Formula  Space group  Case  Method  Remark  Result  measured
ThTiSi3  P63/mmc  -  r²SCAN  -  electrons per atom (filled shells, Si 3p) 2.8; band centre from the Fermi level (filled shells, Si 3p) -3.40 eV  -
anatase (titanium(IV) oxide)  -  cobalt in an interstitial position  r²SCAN with HSE06 band edges  further charges may be stable  zero phonon line (hole capture at charge +2) 2.11 eV; relaxation energy (hole capture at charge +2) 1.13 eV; mean phonon energy (hole capture at charge +2) 60 meV; lower bound on the Huang Rhys factor (hole capture at charge +2) 18.9; classical barrier to nonradiative capture (hole capture at charge +2) 0.21 eV; emission peak if radiative (hole capture at charge +2) 0.98 eV  -
Ag2AlBS4  I-4  (001) biaxial strain, ε = +0.75%  r²SCAN  -  lowest optical phonon at the zone centre (negative if imaginary) 36.98 cm⁻¹; mean electronic relative permittivity 6.046; long-wavelength refractive index (mean over directions) 2.459; birefringence (extraordinary less ordinary index) -0.108  -
CaLaPdSn2  C2/m  -  r²SCAN  -  volume 26.9 Å³/atom  -
Sr4SnS5  I4  -  r²SCAN+rVV10 and r²SCAN  -  strongest Raman line 185 cm-1; strongest Raman line percent of area 56; strongest Raman line efficiency 3900 ×10⁻⁹ per cm per sr; total Raman efficiency 6800 ×10⁻⁹ per cm per sr; mean electronic permittivity 5.42  -
Sr6Pd5O15  C2  oxygen-site nitrogen, 2b (0, 0.32, 0.5), μ_i set by the competing phases the host would decompose into  r²SCAN with HSE06 band edges  -  formation energy with Fermi level at valence band top (charge +1) 4.34 eV; formation energy with Fermi level at valence band top (charge 0) 4.35 eV; formation energy with Fermi level at valence band top (charge -1) 5.64 eV  -
La2ZnGe3  Pmm2  -  r²SCAN  -  nearest neighbours (Zn–Ge) 2.44 Å; nearest neighbours (Ge–Ge) 2.48 Å; nearest neighbours (La–Ge) 3.25 Å  -
BaYCuTe3  Cmcm  conduction electrons  HSE06 with spin–orbit coupling  -  Seebeck coefficient at 600 K (doping 1e+18 per cm³) -495 μV/K; Seebeck coefficient at 600 K (doping 1e+19 per cm³) -300 μV/K; Seebeck coefficient at 600 K (doping 1e+20 per cm³) -126 μV/K  -
Sc6Te2Se  C2/m  -  r²SCAN  -  bulk modulus 74 GPa  -
Y2Pt3Si2  Pbam  -  r²SCAN  -  colour CIELAB (L*) 75; colour CIELAB (a*) 0.00; colour CIELAB (b*) 3; colour CIELAB (C*) 3  -
Cu6Zn6Sn  Immm  -  r²SCAN  -  interband ε2 (0.5 eV) 120; interband ε2 (0.75 eV) 105; interband ε2 (1 eV) 83; interband ε2 (1.25 eV) 74; interband ε2 (1.5 eV) 50; interband ε2 (2 eV) 21  -
Sr2Au3Ga4Si  P-4m2  -  r²SCAN  -  reflectance (450 nm) 50 %; reflectance (550 nm) 59 %; reflectance (633 nm) 65 %; reflectance (650 nm) 66 %  -
Zr2Ru3In  P4/mmm  -  r²SCAN  -  nearest neighbours (Zr–Ru) 2.76 Å; nearest neighbours (Ru–In) 2.82 Å  -
Sr4GaRuO8  Cmmm  -  r²SCAN  -  rms displacement along one axis at 298 K (Sr) 0.079 Å; rms displacement along one axis at 298 K (Ga) 0.061 Å; rms displacement along one axis at 298 K (Ru) 0.054 Å; rms displacement along one axis at 298 K (O) 0.089 Å  -
Ag8Sb5As3S16  P1  -  r²SCAN  -  electron mass (along a) 0.31 m_e; electron mass (at 17° from the normal to the ac plane) 1.4 m_e; electron mass (at 17° from c) 4.1 m_e  -
MgCd2Br6  C2/m  -  r²SCAN+rVV10  -  hole mass (at 13° from a) 1.2 m_e; hole mass (at 13° from the normal to the ab plane) 2.0 m_e; hole mass (along b) 2.0 m_e  -
Nb2VO3  P4mm  -  r²SCAN  -  volume 11.8 Å³/atom  -
Hf3Ni3PdAs4  Pm  -  r²SCAN  -  states at the Fermi level per eV per atom of its element (Hf 5d) 0.18; states at the Fermi level per eV per atom of its element (Ni 3d) 0.14; states at the Fermi level per eV per atom of its element (Pd 4d) 0.052; states at the Fermi level per eV per atom of its element (As 4s) 0.005; states at the Fermi level per eV per atom of its element (As 4p) 0.055  -
La4PdCu3  Pmm2  -  r²SCAN  -  elastic constant (C11) 69.0 GPa; elastic constant (C12) 40.7 GPa; elastic constant (C13) 48.2 GPa; elastic constant (C22) 77.4 GPa; elastic constant (C23) 47.9 GPa; elastic constant (C33) 60.3 GPa  -
Fe4Al13  C2/m  -  r²SCAN  -  elastic constant (C11) 233 GPa; elastic constant (C12) 76.1 GPa; elastic constant (C13) 34.0 GPa; elastic constant (C22) 251 GPa; elastic constant (C23) 64.8 GPa; elastic constant (C33) 243 GPa  -
Be2HgSSe2  Cmc21  -  r²SCAN  -  lattice constant a 11.27 Å; lattice constant b 6.616 Å; lattice constant c 6.265 Å; density 5.811 g/cm³; mean distance to the nearest neighbour 2.225 Å  -
ordered Cd0.25Hg0.75Te0.25S0.25Se0.5  Amm2  -  GGA-PBEsol  -  formation energy -0.24 eV/atom  -
SiO2(100) [P41212] with a CsF(100) overlayer  -  -  r²SCAN+rVV10 with HSE06 band edges  -  valence offset (film less substrate) 0.387 eV; conduction offset (film less substrate) 0.177 eV  -
CaF2-type iron disilicide  -  (001) biaxial strain, ε = +3.6%  MS-PBEl  -  theoretical band gap 0.00 eV  unstrained FeSi2 (beta (orthorhombic), Cmce): band gap = 0.81 eV (single crystal, 70 K, optical transmission)